DFT results

formula & space group & system & functional & result & measured \\
\hline
Co$_3$PtGeSi$_3$ & R3, #146 & - & PET-OMat-S (machine-learned potential) & elastic constant C44 65.05 GPa; Poisson's ratio (Hill average) 0.342; longitudinal speed of sound in a polycrystal 5.601 km/s; transverse speed of sound in a polycrystal 2.742 km/s; elastic Debye temperature 398.3 K & - \\
AlB2-type scandium diboride & - & external pressure of 20 GPa & PET-OMAD-S (machine-learned potential) & elastic constant C44 233.2 GPa; Poisson's ratio (Hill average) 0.155; longitudinal speed of sound in a polycrystal 11.69 km/s; transverse speed of sound in a polycrystal 7.470 km/s; elastic Debye temperature 1178 K & ScB2 (P6/mmm) at ambient pressure: Debye temperature = 550 K (calorimetric, low temperature, acoustic modes only convention, low-temperature heat capacity) \\
Al (aluminum) & Fm-3m, #225 & - & PBEsol & elastic constant C44 39.72 GPa; Poisson's ratio (Hill average) 0.313; longitudinal speed of sound in a polycrystal 6.855 km/s; transverse speed of sound in a polycrystal 3.576 km/s; elastic Debye temperature 470.9 K & C44 = 28.34 GPa (single crystal, 298 K), Poisson's ratio = 0.347 (isotropic-solid value), longitudinal speed of sound = 6.38 km/s, transverse speed of sound = 3040 m/s, or 3.04 km/s (298 K, rolled), Debye temperature = 426 K (calorimetric, limit T to 0 K) \\
YAuO$_2$ & P6$_3$/mmc, #194 & - & PET-OMAD-S (machine-learned potential) & elastic constant C44 38.07 GPa; Poisson's ratio (Hill average) 0.309 & - \\
TiVCN & P3m1, #156 & - & PET-OMat-S (machine-learned potential) & elastic constant C44 115.2 GPa; Poisson's ratio (Hill average) 0.250; longitudinal speed of sound in a polycrystal 9.535 km/s; transverse speed of sound in a polycrystal 5.507 km/s; elastic Debye temperature 858.6 K & - \\
WP (tungsten phosphide) & P-6m2, #187 & - & PET-OMAD-S (machine-learned potential) & elastic constant C44 188.4 GPa; Poisson's ratio (Hill average) 0.282; longitudinal speed of sound in a polycrystal 5.723 km/s; transverse speed of sound in a polycrystal 3.153 km/s; elastic Debye temperature 431.6 K & WP (Pnma): Debye temperature = 472 K (single crystal, calorimetric, low-temperature specific heat) \\